NaRuP3 [P213] was studied in r²SCAN+rVV10, where its net magnetic moment equals 0.00 μB/atom.
Within PBEsol with the coupling to phonons, TiP [P63/mmc] is found to have a Sommerfeld coefficient γ of 4.96 mJ/(mol K²).
Within r2SCAN meta-GGA, BiAsO3 [P21/m] is found to have a formation energy of -1.30 eV/atom.
Within SCAN, InBNP [R3m] is found to have a volume of 13.8 Å³/atom.
PdCrCl6 [C2] was studied in HSE06 hybrid DFT, where its band gap by HSE06 equals 1.60 eV.
A15 Nb3Ga was studied in r2SCAN meta-GGA, where its volume equals 17.2 Å³/atom. Measurements on it find a volume of 17.21 Å³/atom (diffraction).
Fe6GaSn [Fm-3m] was studied in r2SCAN meta-GGA, where its volume equals 13.0 Å³/atom.
Within DFT-LDA, a nanosheet of graphite (C) [P63/mmc] (number of layers: 2) is found to have a cleavage energy of 0.19 J/m2.
cubic Na3SbSe4 (+1.5% (001) biaxial strain) was studied in DFT (PBEsol), where its energy relative to the unstrained cell equals 0.927 meV/atom and its mean in-plane stress, positive in tension equals 0.579 GPa.
nickeline (NiAs) [P63/mmc] was studied in r²SCAN+rVV10 (remark: doubtful), where its mean Fermi velocity equals 6.043 10⁵ m/s.
Within DFT (PBE), K2MgTiSe4 [Fddd] is found to have a density of 2.95 g/cm³ and a cohesive energy of 3.59 eV/atom.
Co2MnGe [Fm-3m] was studied in r2SCAN meta-GGA, where its density equals 8.87 g/cm³, its energy above competing phases equals -44 meV/atom, its cohesive energy equals 4.41 eV/atom and its states at Fermi level equals 0.31 per eV per atom.
Within r2SCAN meta-GGA, ErTcSi [Pnma] is found to have a formation energy of -0.69 eV/atom.
Zr2HfN3 [P-3m1] was studied in r2SCAN meta-GGA (remark: without LO-TO splitting), where its highest zone-center phonon frequency equals 518 cm-1.
Cs2PbBi2 [Ibam] was studied in r²SCAN+rVV10, where its density equals 5.91 g/cm³ and its cohesive energy equals 2.31 eV/atom.
Within DFT (PBE), TlAg5Se3 [Cmcm] is found to have a density of 7.79 g/cm³, an energy above competing phases of 29 meV/atom and a cohesive energy of 2.62 eV/atom.
Within r²SCAN+rVV10, CaCd2Sb2 [P-3m1] is found to have a mean electron effective mass of 0.16 m_e.
GeSiC2 [P-4m2] (-0.5% [001] uniaxial strain) was studied in revPBE+D3(BJ), where its mean electron effective mass equals 0.29 m_e.
Within r²SCAN+U, LiMnAlF6 [P312] is found to have a calculated least direct gap of 5.62 eV.
NV⁻ in strained 3C-SiC (back-site Sn, ε = (−0.5, −0.5, −0.5)%) was studied in PBE (216 sites), where its zero-field splitting D equals 1015 MHz and its dipolar coupling b of ¹³C at C1 equals 21.9 MHz.
WMo2Se6 [P-62m] was studied in r²SCAN+D4, where its calculated excess of a free layer's least direct gap over its band gap equals 0.00 eV, its depth of a free layer's highest filled level below the vacuum's equals 5.47 eV, its step in the vacuum level across a free layer equals 0.00 eV, its calculated excess of a free layer's band gap over the crystal's equals 0.13 eV and its net moment of a free layer equals 0 μB per nm².
Ca2HgO3 [R-3m] was studied in HSE06 hybrid DFT, where its calculated least direct gap equals 3.93 eV.
Within r2SCAN meta-GGA, Zr4RuOsSi4 [Cm] is found to have a formation energy of -0.94 eV/atom.
Within rev-vdW-DF2, cubic Li3Bi is found to have a volume of 19.2 Å³/atom.
Within SevenNet-l3i5 (machine-learned potential), TaNb2CN2 [P-6m2] is found to have a lowest optical phonon at the zone centre (negative if imaginary) of 107.2 cm⁻¹.
HfZrC2 [P4/mmm] (superlattice with 1/1 periodicity) was studied in DFT (PBEsol), where its resistivity times mean free path, ρλ (along c) equals 29.10 10⁻¹⁶ Ω m².
Within r²SCAN+D4, SbCl3F2 [I4] is found to have a calculated band gap of 2.36 eV.
MgIn [Pm-3m] was studied in PBEsol, harmonic, where its lowest optical phonon at Γ (negative if imaginary) by PBEsol equals 173 cm⁻¹, its highest phonon at Γ without the LO shift by PBEsol equals 173 cm⁻¹, its lowest phonon among the waves that double the cell (negative if imaginary) by PBEsol equals -23 cm⁻¹, its frequency of the most imaginary phonon by PBEsol (negative, or 0 if there is none) equals -23 cm⁻¹ and its top of the phonon spectrum by PBEsol equals 202 cm⁻¹.
Within DFT (PBE), GdPdZn [P-62m] is found to have a largest atomic moment of 6.97 μB, a magnetisation of 0.00 T, a size of the spin polarisation at Fermi level of 0.0 % and a lead of parallel spins over the best other order of -10 meV per magnetic atom.
Within DFT (PBE), Rh3Ni2 [C2/m] is found to have a shortest distance between two atoms of 2.578 Å.
Within DFT (PBEsol), ZrWAlC [P63mc] is found to have a lowest optical phonon at the zone centre (negative if imaginary) of 65.19 cm⁻¹, a resistivity from phonons at 300 K (in the basal plane) of 25.20 μΩ cm, a resistivity from phonons at 300 K (along c) of 103.9 μΩ cm, an electron-phonon coupling constant λ of 0.427 and an electrons' mean free path at 300 K of 5.601 nm.
Within HSEsol, TlI [Fm-3m] is found to have a volume of 41.7 Å³/atom. When TlI (Pm-3m) is measured, the volume is 36.99 Å³/atom (diffraction).